First-principles data

1. monoclinic C6H3Cl2NO2 in P21/m, at 6 GPa: r²SCAN+D3(BJ) distance from O to its farthest first-shell neighbor 1.226 Å, relative volume change -19.97 %
2. monoclinic Li2Ca5F12 in C2/m: r2SCAN effective mass of holes in the b direction 1.6 mₑ
3. La2Ni5Ir5 in Pmmm: r2SCAN nearest-neighbour Ni–Ni distance 2.45 Å, dNN(Ni–Ir) 2.51 Å, dNN(La–Ni) 2.97 Å
4. LaCuZnAl2 in Imm2: r2SCAN Vzz(La) 7.31 ×10²¹ V/m², EFG asymmetry parameter η at the La site 0.12, magnitude of CQ(La) 36.4 MHz, maximum lanthanum nuclear quadrupole resonance (NQR) frequency 7.79 MHz, Vzz(Cu) 0.93 ×10²¹ V/m², EFG asymmetry parameter η at the Cu site 0.39
5. Pd6AuSn in P4/mmm: r2SCAN ε′(633 nm) -6.8, imaginary permittivity ε″ at 633 nm 17
6. ScMgAuSn in Pmmm: r2SCAN resistivity–mean free path product along the worst axis 15.3 ×10⁻¹⁶ Ω m²
7. WMo7 in R-3m: r2SCAN lightness in the CIE L*a*b* color space 81, CIELAB a* (+ red, − green) 1, CIELAB b* -1, chroma (C*ab) 1
8. monoclinic Ba2TeSe5 in Cm: HSE06+SOC Seebeck coefficient S (undoped, DOS scattering, 600 K) -573 μV K⁻¹, Seebeck coefficient S (undoped, DOS scattering, 900 K) -426 μV K⁻¹
9. monoclinic Zn4SnPbGe2As8 in C2: LDA (remark: doubtful: it includes the strain energy of another functional's geometry) excess enthalpy over a mechanical mixture of I-4 Zn2SnGeAs4 and I-4 Zn2PbGeAs4 0.717 meV per atom
10. ScRuNiIn in F-43m: PET-OMat-S (machine-learned potential) V/N 16 Å^3/atom
11. tetragonal TaVMoRu in P4mm: r2SCAN average volume of tantalum atoms by Bader partitioning 14.0 Å3, average volume of vanadium atoms by Bader partitioning 10.4 Å3, average volume of molybdenum atoms by Bader partitioning 17.2 Å3, average volume of ruthenium atoms by Bader partitioning 18.7 Å3
12. tetragonal Mg3Pt2Au in P4/mmm: r2SCAN average volume of magnesium atoms by Bader partitioning 5.3 Å3, average volume of platinum atoms by Bader partitioning 26.8 Å3, average volume of gold atoms by Bader partitioning 27.2 Å3
13. Bi12MnO20 in C2: r²SCAN+U elastic constant C11 87.9 GPa, elastic constant C12 19.6 GPa, elastic constant C13 50.4 GPa, elastic constant C22 108 GPa, elastic constant C23 34.0 GPa, elastic constant C33 104 GPa
14. K3Zn2F7 in I4/mmm, +0.8% biaxial strain in the (100) plane: r2SCAN V/N 15 Å^3/atom; vs observed: unstrained K3Zn2F7 (I4/mmm): volume = 14.54 Å³/atom (diffraction)
15. tetragonal Sr2HfSe4 in I4/mmm: WC (remark: doubtful: the gap is so narrow that the bands may be crossed or inverted) calculated band-gap energy 0.1 eV
16. Rb2MoO2F4 in Ama2, F vacancy, site 8c at 0.07 0.38 0.74, in the growth that favours it most: r²SCAN with HSE06 band edges formation energy (charge +1, Fermi level at VBM) -2.94 eV, formation energy (charge 0, Fermi level at VBM) 1.24 eV
17. hexagonal CaLaIn in P63/mmc: r2SCAN interband part of Im ε(ω) at a photon energy of 0.5 eV 26, interband part of Im ε(ω) at a photon energy of 0.75 eV 22, interband part of Im ε(ω) at a photon energy of 1 eV 25, interband part of Im ε(ω) at a photon energy of 1.25 eV 37, interband part of Im ε(ω) at a photon energy of 1.5 eV 28, interband part of Im ε(ω) at a photon energy of 2 eV 21
18. monoclinic Ba4PbSeI2 in P2/m, -4.5% biaxial strain in the (001) plane: LAK calculated band-gap energy 0.0 eV
19. orthorhombic Cs3Mg2ZnAs3 in Pmmn: HSE06+D3 E_form -0.7 eV atom⁻¹
20. orthorhombic Na2CrH5 in Pnma: r2SCAN maximum spin moment within an atomic sphere 2.07 μB, energy by which the best altermagnetic configuration is favored over the best non-altermagnetic one -54 meV per magnetic atom
21. hexagonal HfCl3 (hafnium trichloride) in P63/mcm: r²SCAN+rVV10 ratio of absorption cross-section to particle volume for a small sphere suspended in water at wavelengths of 400 to 700 nm 18 μm²/μm³, ratio of absorption cross-section to particle volume for a small sphere suspended in water at wavelengths of 700 to 1350 nm 3.6 μm²/μm³
22. BaMoON2 in C2221: HSE06+SOC a-axis electrical conductivity per relaxation time σ/τ of the undoped material at 900 K 6e-05 ×10¹⁸ per Ω m s, conductivity-to-relaxation-time ratio (undoped, b direction, 900 K) 0.00015 ×10¹⁸ per Ω m s, intrinsic electrical conductivity in the c direction divided by the relaxation time at 900 K 3.4e-05 ×10¹⁸ per Ω m s
23. orthorhombic Sc6PdAl5 in Cmmm: r2SCAN interband part of Im ε(ω) at a photon energy of 0.5 eV 44, interband part of Im ε(ω) at a photon energy of 0.75 eV 31, interband part of Im ε(ω) at a photon energy of 1 eV 30, interband part of Im ε(ω) at a photon energy of 1.25 eV 27, interband part of Im ε(ω) at a photon energy of 1.5 eV 26, interband part of Im ε(ω) at a photon energy of 2 eV 23
24. monoclinic Nd2W2C3 in C2/m: r2SCAN particle elongation (Gibbs–Wulff construction) 1.28, flatness of the equilibrium crystal habit 1.025, surface area fraction of the dominant form on the equilibrium crystal shape 50 %, weighted surface energy of the Wulff shape 1.68 J/m², formation energy of a 5 nm nanoparticle -0.059 eV atom⁻¹, sphericity Ψ of the equilibrium particle shape 0.89